As measured, Tl2SnS3 (C2/m) has a density of 6.27 g/cm³ (monoclinic). With r2SCAN+rVV10, we obtain for thallium tin sulfide (Tl$_2$SnS$_3$) (C2/m, no. 12) a density of 6.36 g/cm³ and a cohesive energy of 3.40 eV/atom.

With HSE06, we obtain for CaAl2O4 (P21/c) a magnetic moment of 0.00 μB/atom.

With PBEsol, we obtain for SiGe (Pmma, no. 51) (biaxial ε$_∥$ = -1%, (001) plane) a volume of 21.0 Å³/atom.

With r2SCAN+rVV10, we obtain for rubidium sodium oxide (Rb$_2$Na$_4$O$_3$) (R$\bar{3}$m, no. 166) a magnetic moment of 0.00 μB/atom.

Calculations on cesium magnesium cadmium hydride (Cs$_2$MgCdH$_6$) (P$\bar{3}$m1, no. 164) with PBE0 yield a computed band gap of 3.60 eV.

With r2SCAN+U+rVV10, we obtain for Rb2MgCrCl6 (I4/mmm) a density of 3.06 g/cm³ and an energy above competing phases of 14 meV/atom.

With r2SCAN, we obtain for vacancy-ordered double perovskite Cs$_2$ZrCl$_6$ an electronic permittivity of 2.80, a lowest optical vibration of 48 cm⁻¹, a highest vibration at Γ, with the longitudinal shift of 339 cm⁻¹, a largest principal refractive index of 1.67 and a largest principal Born charge of Zr of 4.18 e.

Calculations on Y$_2$P$_4$O$_{13}$ (C222$_1$, no. 20) with r2SCAN yield a formation energy of -2.91 eV/atom.

With PBE, we obtain for delafossite CuYO$_2$ (R$\bar{3}$m, no. 166) (remark: doubtful) a hole mass (harmonic mean over directions) of 1.671 m_e.

With r2SCAN+U+rVV10, we obtain for Cs2AgCrCl6 (Fm-3m) a volume of 26.1 Å³/atom.

Calculations on magnesium iron copper germanide (MgFe$_2$Cu$_6$Ge$_4$) (P6/mmm, no. 191) with r2SCAN yield a volume of 13.9 Å³/atom.

Calculations on intermetallic TiReTc (Cmcm, no. 63) (wavelength: 633, thickness: 10) with PBEsol yield a least plasma energy over polarisations of 5.02 eV, a ratio of the second-greatest to the greatest of the three principal plasma energies of 0.98, a reflectance at 633 nm of 58 %, a plasmonic quality −ε1/ε2 at 633 nm of 0.00, a lightness L* of 82 and a redness a* of -1.

With PBE, we obtain for Mn3Si (P63/mmc) a shear modulus of 68 GPa and a Young's modulus of 182 GPa.

Calculations on potassium sodium hydride (KNa$_3$H$_4$) (R$\bar{3}$m, no. 166) with the Bethe-Salpeter equation (on r2SCAN's bands) yield a binding energy of the lowest singlet exciton by the Bethe-Salpeter equation of 1.034 eV, a height of the first bright exciton above the lowest singlet of 0.000 meV, a total oscillator strength of the first bright exciton of 4.23 per nm³, a best-polarised oscillator strength of the first bright exciton of 6.3 per nm³ and a height of the lowest singlet exciton above the lowest triplet of 326.8 meV.

With r2SCANh, we obtain for Lu2ZnHfO6 (P21/c) a formation energy of -3.35 eV/atom.

With r2SCAN, we obtain for InAuBa6N2 (Cm, #8) a spin polarisation of the current, negative for the minority spin of 0.0 %.

Calculations on strontium zinc tin selenide (SrZnSnSe$_4$) (I222, no. 23) with r2SCAN yield a formation energy of -1.08 eV/atom.

As measured, ZnS (P63mc) at ambient pressure has an electron mass of 0.28 m_e (experimental value quoted from Madelung's 1992 compilation). With PBE, we obtain for wurtzite ZnS (P6$_3$mc, no. 186) (pressurized to 2.5 GPa) an electron effective mass of 0.18 m_e.

In the lab, CdAl2S4 (I-4) shows a density of 3.06 g/cm³ (thiogallate). Calculations on defect chalcopyrite CdAl2S4 (I-4) with PBE yield a density of 3.00 g/cm³, an energy above competing phases of -31 meV/atom and a cohesive energy of 3.82 eV/atom.

Calculations on cobalt nickel palladium nitride (Co$_2$NiPdN) (P4/mmm, no. 123) with PBE yield a density of 8.97 g/cm³, an energy above competing phases of 38 meV/atom, a cohesive energy of 4.73 eV/atom and a states at Fermi level of 1.27 per eV per atom.

Experimentally, unstrained NbC (Fm-3m) has a band gap of 0 eV (a metal, no gap). Calculations on rock salt NbC (ε_[110] = +2.4%, uniaxial) with PBE yield a computed band gap of 0.00 eV.

With r2SCAN, we obtain for hcp Cd (remark: doubtful: it relaxed to a cell whose proportions differ from the given one's by over 8%) a lowest optical phonon at the zone centre (negative if imaginary) of 35.73 cm⁻¹.

Calculations on beta′-MgAg (pressurized to 10 GPa) with PBEsol (remark: without LO-TO splitting) yield a highest zone-center phonon of 254 cm-1.

With PET-MAD-S 1.6 (machine-learned potential), we obtain for WMoO6 (P21/m) a lowest optical phonon at the zone centre (negative if imaginary) of -190.2 cm⁻¹.